r2SCAN run on La2Ag4Ga3Al (space group P-4m2) (remark: metallic, and in good metals electrons carry most of the heat) finished: bulk modulus divided by modulus of rigidity = 2.97, longitudinal wave speed c_L = 4.03 km s⁻¹, transverse wave speed c_T = 1.94 km s⁻¹, average speed of sound = 2.18 km s⁻¹, T_Debye = 235 K, minimum lattice thermal conductivity = 0.58 W/mK
PBEsol run on monoclinic B2Mn4TaTi (space group C2/m, No. 12), superlattice with a 2 + 2 repeat finished: crystallographic density D_x = 9.274 g/cm³, mean nearest-neighbor separation = 2.158 Å, cell length a = 8.722 Å, b-axis length = 2.925 Å, unit cell dimension c = 13.20 Å, conventional unit cell angle β = 90.03 degrees
HSE06 run on Ca2AlF8 (space group C2/m) finished: maximum absolute local magnetic moment on F (atomic-sphere integration) = 0.46 Bohr magnetons
r2SCAN run on monoclinic Au2Ba2In3 (space group C2/m, No. 12) finished: unscreened Drude plasma energy = 3.82 eV, lowest of the three principal unscreened plasma energies = 3.00 eV, lowest plasmon frequency = 9.32 eV, plasmonic quality factor −ε_1/ε_2 at 633 nm = 0.57, absorptance averaged over the solar spectrum in the opaque limit = 37 %, T_lum (film thickness 10 nm) = 31 %
r²SCAN+U run on monoclinic O9P3W (space group Cc, No. 9), temp. 300 K finished: lattice contribution to the thermal conductivity with 100 nm grains = 0.91 W/mK, volumetric specific heat at constant volume = 1.95 MJ/(m³ K)
r2SCAN run on monoclinic AsBi2Ru6SbTi4 (space group Cm, No. 8), ε_biax = -3% in the (001) plane, all other strains zero finished: calculated bandgap energy = 0.3 eV
HSE06 run on ZrO2 glass, carbon in an interstitial position (remark: this method missed its lab check; a learned potential made the glass) finished: SD of vertical charge transition level from E_VBM across defect sites (q: -1 → -2) = 0.43 eV, SD of vertical charge transition level from E_VBM across defect sites (q: -2 → -1) = 0.22 eV, SD of vertical charge transition level from E_VBM across defect sites (q: -3 → -2) = 0.25 eV, SD of vertical charge transition level from E_VBM across defect sites (q: -3 → -4) = 0.17 eV, SD of vertical charge transition level from E_VBM across defect sites (q: -4 → -3) = 0.40 eV
r²SCAN+D3(BJ)-ATM run on monoclinic CaOS3Sb2 (space group Cm, No. 8) finished: average high-frequency dielectric constant = 6.065, static refractive index n(0) averaged over directions = 2.463
r2SCAN run on CaGaTeO6 (space group P-31c) finished: N(E_F) with SOC = 0.67 per eV per atom
PET-OMAD-S+D3(BJ) (machine-learned potential) run on triclinic C12H24As2Te2 (space group P-1, No. 2) finished: frequency of the lowest Γ-point optical mode (negative values denote imaginary frequencies) = 19.71 cm-1
r2SCAN run on rhombohedral Al4CuInS8 (space group R3m, No. 160), temp. 600 K finished: lattice thermal conductivity κ_L = 2.4 W/mK, isotopically pure κ_ph = 2.4 W/mK, lattice contribution to the thermal conductivity with 100 nm grains = 1.8 W/mK, lattice thermal diffusivity = 1.1 mm²/s, volumetric specific heat at constant volume = 2.16 MJ/(m³ K), heat-capacity-weighted anharmonic linewidth-to-frequency ratio in percent = 4.7
RPA+ on HSE06's orbitals run on GaP, vacancy-mediated sulfur diffusion on the phosphorus sublattice, 2- charge state (remark: this method missed its lab check) finished: migration energy for three-dimensional diffusion = 2.99 eV
DD-RSH-CAM with spin-orbit coupling run on cubic S4Sc2Zn (space group Fd-3m, No. 227), using the r²SCAN-relaxed structure finished: calculated bandgap energy = 2.0 eV; vs experimental value: band gap = 2.07 eV (powder, diffuse reflectance)
r²SCAN+U run on monoclinic CoO12S3Ti (space group Cc, No. 9) finished: principal EFG component V_zz at the Co site = 8.16 ×10²¹ V/m², electric field gradient asymmetry η at the cobalt nucleus = 0.47, abs(C_Q) for Co = 82.8 MHz, highest ν_NQR(Co) = 17.3 MHz, principal EFG component V_zz at the Ti site = -0.75 ×10²¹ V/m², electric field gradient asymmetry η at the titanium nucleus = 0.28
r²SCAN+rVV10 run on orthorhombic Se3SnSr2 (space group Immm, No. 71) finished: electron band mass = 0.19 m_0
r²SCAN+rVV10 shifted to the HSE06 gap run on triclinic Au2BaGeS3Se (space group P1, No. 1) finished: calculated absorption onset relative to the band gap = 1.12 eV, lowest photon energy with direct absorption coefficient α_dir ≥ 10 μm⁻¹ = 3.06 eV, α_direct at λ = 589 nm = 0.35 per μm, theoretical maximum power conversion efficiency of a 0.5 μm thick solar cell from direct absorption = 11.4 %